Computed values

## InS2 [P-3m1]
DFT (r2SCAN) results
average volume per atom: 21.1 A^3/atom

## CaSeO4 [Cmcm]
DFT (r2SCAN) results
average volume per atom: 13.9 A^3/atom

## tetragonal Fr₂LiScBr₂Cl₄ [I4/mmm]
PET-MAD-S 1.6 (machine-learned potential) results
average volume per atom: 29.5 A^3/atom

## tetragonal WCr₂PtN [P4/mmm]
MACE-MPA-0 (machine-learned potential) results
average volume per atom: 12.3 A^3/atom

## triclinic Li₂Mn(CO₃)₂(O₂) [P-1]
r²SCAN+U results
average volume per atom: 10.0 A^3/atom

## Ti2P3 [R-3m]
DFT (r2SCAN) results
average volume per atom: 16.8 A^3/atom

## trigonal Co₃Be₂Ge [P-3m1]
DFT (r2SCAN) results
average volume per atom: 9.6 A^3/atom

## cubic LiFe₃C [Pm-3m]
DFT (PBEsol) results
average volume per atom: 10.4 A^3/atom

## trigonal SrCa₂S₃ [P-3m1]
DFT (r2SCAN) results
average volume per atom: 24.6 A^3/atom

## tetragonal Ir₈Pd [I4/mmm]
DFT (r2SCAN) results
average volume per atom: 14.3 A^3/atom

## cubic HfMnRhGe [F-43m]
revPBE0 results
average volume per atom: 14.6 A^3/atom

## tetragonal CaZnSi₂P₄ [I-4]
DFT (r2SCAN) results
average volume per atom: 21.1 A^3/atom

## monoclinic C₂₂H₁₈B₂ [P2₁/c]
r²SCAN+D4 results
average volume per atom: 9.1 A^3/atom
experiment: volume = 9.31 Å³/atom (108 K, diffraction)

## MnCo4Ni4 [I4/mmm]
DFT (r2SCAN) results
average volume per atom: 11.0 A^3/atom

## trigonal GaAl₃SbAs₃ [P3m1], +2.4% biaxial strain parallel to (0001)
DFT (PBEsol) results
average volume per atom: 25.4 A^3/atom

## orthorhombic Fe₃Co [Immm]
DFT (r2SCAN) results
average volume per atom: 11.5 A^3/atom

## hexagonal ScTaPt₄Ga₂ [P-6m2], under an applied pressure of 9 GPa
hybrid DFT (HSE06) results
average volume per atom: 15.9 A^3/atom

## Gd3Sc3TeO12 [R3]
HISS results
average volume per atom: 12.6 A^3/atom

## hexagonal CdZnSSe [P6₃mc], -2% biaxial strain parallel to (10-10)
Stillinger-Weber (force field) results
average volume per atom: 23.2 A^3/atom

## hexagonal WGaSi [P6₂22]
DFT (r2SCAN) results
average volume per atom: 14.3 A^3/atom

## tetragonal AuGaCl₄ [I-4]
DFT (PBEsol) results
average volume per atom: 27.2 A^3/atom

## monoclinic Na₃Sc₂PaSe₆ [C2/m]
DFT (r2SCAN) results
average volume per atom: 24.2 A^3/atom

## GeS2 [I-42d]
AM05 results
average volume per atom: 24.8 A^3/atom
experiment: volume = 22.88 Å³/atom (diffraction)

## cubic MgRu₂Sb [Fm-3m]
r²SCAN+rVV10 results
average volume per atom: 15.1 A^3/atom